Q: What does r2SCAN+D3(BJ) give for C9H5N [P-1] (+1.5% biaxial strain parallel to (001))?
A: The cell volume per atom is 11.1 A^3/atom.
Experimentally, unstrained C9H5N (P-1) has a volume of 11.28 Å³/atom (120 K, diffraction).

Q: What does r2SCAN+rVV10 give for C12H12N10O10S2Zn [P-1]?
A: The E above hull is 444 meV/atom, the cohesive energy per atom is 4.59 eV/atom and the D_calc is 1.95 g/cm3.

Task: estimate the HSE06 result for the (010) face of CrK2O4 [Pnma] (O-terminated, with K2CrO2 beneath, from the bulk band edges).
Answer: conduction band minimum below the vacuum level 3.08 eV

Q: What does HSE06 with spin–orbit coupling give for p-type conduction in Sr(OH)2·H2O [Pmc2_1]?
A: The peak relaxation-time-normalized power factor at 300 K is 9.3 ×10¹⁰ W/(m K² s), the peak relaxation-time-normalized power factor at 600 K is 20 ×10¹⁰ W/(m K² s) and the peak relaxation-time-normalized power factor at 900 K is 22 ×10¹⁰ W/(m K² s).

Q: What does r2SCAN+U give for Mg30MnFeO32 [Pmmm]?
A: The Mn 3d orbital occupancy per atom is 5.2, the occupied Mn 3d band center relative to the valence band maximum is -2.63 eV, the Fe 3d orbital occupancy per atom is 6.2, the occupied Fe 3d band center relative to the valence band maximum is -3.36 eV, the O 2p orbital occupancy per atom is 5.5 and the occupied O 2p band center relative to the valence band maximum is -3.85 eV.

Task: estimate the HSE06+D3(BJ) result for SnPtS2SeTe [Cm].
Answer: theoretical energy band gap 0.17 eV

Task: estimate the r2SCAN result for the (110) face of Ba3GaO5 [I4/mcm] (terminated by half a plane of O, with Ba beneath and, on the other side, terminated by half a plane of O, with Ba2Ga2O4 beneath).
Answer: average surface energy 0.68 J m-2 and isotropic part of the mean tensile surface stress -0.1 N/m

Task: estimate the r2SCAN result for PbS3Ti [Pnma].
Answer: mean Bader charge on lead atoms 1.10 e, mean Bader charge on titanium atoms 1.89 e and mean Bader charge on sulfur atoms -1.00 e